DFT results

WBrCl3 (P-1) by r2SCAN+U+rVV10 -> one-dimensional r.m.s. amplitude of vibration of tungsten atoms at 298 K 0.122 angstrom, one-dimensional r.m.s. amplitude of vibration of bromine atoms at 298 K 0.140 angstrom, one-dimensional r.m.s. amplitude of vibration of chlorine atoms at 298 K 0.155 angstrom
Cs2CaMnI6 (P-3m1) by r2SCAN+U+rVV10 -> maximum spin moment within an atomic sphere 4.63 μ_B
brownmillerite Sr2ScGaO5, hole-type charge carriers by HSE06 with spin–orbit coupling -> maximum S²σ/τ at 300 K 14 ×10¹⁰ W/(m K² s), maximum S²σ/τ at 600 K 30 ×10¹⁰ W/(m K² s), maximum S²σ/τ at 900 K 41 ×10¹⁰ W/(m K² s)
Sc2MgTiN (P4/mmm) by r²SCAN -> E_f -0.8 eV atom⁻¹
chalcopyrite copper gallium telluride, +1% uniaxial strain along [100] by PET-OMat-S (machine-learned potential) -> lowest zone-center optical phonon frequency (negative if imaginary) 53.48 cm⁻¹
La2YAl3 (Cmmm) by r²SCAN -> reflectance dip wavelength 540 nm, minimum reflectance of the dip 58 %
Cd2HgS2Te (I-4m2) by HSE06 -> E_f -0.5 eV atom⁻¹
YBiO2S (P3m1) by HSE06 -> calculated direct band gap 3.803 eV
Rb2OsF6 (I4/mmm) by r²SCAN -> net spin moment 0.0 μB/atom
tetragonal MoO2 (101)/cubic Na2Te (110) by r2SCAN+rVV10 (remark: this method failed a lab check: work of separation) -> ideal work of separation (W_sep) 0.98 J m⁻²
cubic zirconium mononitride, -1.5% biaxial strain in the (111) plane by PBEsol -> ρλ figure of merit for basal-plane transport 6.768 10⁻¹⁶ Ω m², ρλ along the c-axis 6.741 10⁻¹⁶ Ω m², strain energy E_s 6.872 meV atom⁻¹, avg. in-plane stress (+ = tension) -6.683 GPa
ZnTa2O6 (zinc tantalate) (P321) by r²SCAN -> position of the strongest Raman peak 677 cm⁻¹, area percentage of the strongest Raman peak 18, absolute Raman scattering efficiency of the strongest line 360 ×10⁻⁹ per cm per sr, total Raman scattering efficiency 2000 ×10⁻⁹ per cm per sr, orientationally averaged clamped-ion permittivity 5.19
Zn2SiO4 (zinc silicate) (Pbca) by r2SCAN shifted to the HSE06 gap -> refractive index extrapolated to infinite wavelength 1.73, ε_∞ 2.99, real part of the complex refractive index at 589 nm 1.75, zero-frequency electronic birefringence Δn(0) 0.016, double refraction for 589 nm light 0.017, V-number 51; vs experimental value: Zn2SiO4 (R-3): refractive index = 1.72; Zn2SiO4 (rhombohedral, R-3): size of the birefringence = 0.02
CdZn5S2Se4 (P3m1), neutral Cd_Zn (site 4 of 5), 36-atom cell by HSE06 -> calculated widest DOS gap near the Fermi level E_F 2.293 eV, calculated HOMO-LUMO gap 2.293 eV
Rh2Pt8Ag (C2/m) by r²SCAN -> ⟨q_Bader⟩(Rh) 0.28 e, ⟨q_Bader⟩(Pt) -0.11 e, ⟨q_Bader⟩(Ag) 0.31 e
Pd8Bi2P (Immm) by r²SCAN -> interband imaginary permittivity ε″ at 3 eV 11, interband imaginary permittivity ε″ at 5 eV 7.2
In2Te5 (C2/m) by r2SCAN+rVV10 -> bulk modulus B 20 GPa
marcasite-type osmium diphosphide by r²SCAN -> nearest-neighbour spacing d(P–P) 2.24 angstrom, d_NN(Os–P) 2.36 angstrom
Fm-3m PbS(100) on Pm-3m SrTiO3(100) by r2SCAN+rVV10 with HSE06 band edges -> E_v(PbS) - E_v(SrTiO3) 2.46 eV
Zr2AlN MAX phase, He_i by r²SCAN (remark: in a cell of 24 atoms) -> interstitial helium binding energy -1.66 eV, volume change on inserting one He atom 4.5 Å³
type-II clathrate Na3Si17 by PBE -> E_f 0.0 eV atom⁻¹
R-3m CuGaO2(01-12) on F-43m ZnSe(110) by r2SCAN+rVV10 -> ideal work of separation (W_sep) 0.422 J m⁻², shortest interatomic distance across the interface 2.14 angstrom, interface dipole (ID) -0.361 eV
TeOH2 (Pca21) by PBEsol (remark: doubtful: it includes the strain energy of another functional's geometry) -> E_f 0.0 eV atom⁻¹
ordered Mg0.5Cd0.5S0.75Se0.25 (Cm) by r²SCAN -> electron effective mass m* 0.22 m_0
LiSbOS (Pca21) by r2SCAN+rVV10 -> energy above the convex hull 38 meV atom⁻¹, cohesive energy 3.85 eV atom⁻¹, ρ 3.96 g/cm^3, heat of formation with spin-orbit effects included -1.254 eV atom⁻¹
C6H17BClN (P21) by r2SCAN+rVV10 -> ⟨q_Bader⟩(C) 0.12 e, ⟨q_Bader⟩(H) -0.04 e, ⟨q_Bader⟩(B) 1.99 e, ⟨q_Bader⟩(N) -1.22 e, ⟨q_Bader⟩(Cl) -0.74 e
Cr2TiO5 (C2/c) by HSE06 -> largest unsigned sphere-projected magnetic moment among chromium sites 2.39 μ_B
Ag7Te2Br3 (Cmc21) by HSE06 -> calculated E_g (direct) 1.77 eV
BaTiRhP2 (I-4m2) by r²SCAN -> magnitude of e²qQ/h at the Ti site 25.5 MHz, highest Ti NQR frequency 5.47 MHz, EFG tensor eigenvalue V_zz for Rh 4.65 ×10²¹ V/m², asymmetry parameter of the electric field gradient at Rh 0.00, EFG tensor eigenvalue V_zz for P 4.81 ×10²¹ V/m², asymmetry parameter of the electric field gradient at P 0.66
LaAgSi (P63/mmc) by r²SCAN -> EFG tensor eigenvalue V_zz for Si -1.48 ×10²¹ V/m², asymmetry parameter of the electric field gradient at Si 0.00
Ca5Si2Sb (I4/mcm) by r²SCAN -> elastic stiffness constant C11 94.7 GPa, elastic stiffness constant C12 22.4 GPa, elastic stiffness constant C13 24.6 GPa, elastic stiffness constant C33 66.3 GPa, elastic stiffness constant C44 36.1 GPa, elastic stiffness constant C66 39.8 GPa
D022 TaPd3 by r2SCAN+rVV10 -> V/N 15 Å³/atom; vs experimental value: volume = 15.01 Å³/atom (diffraction)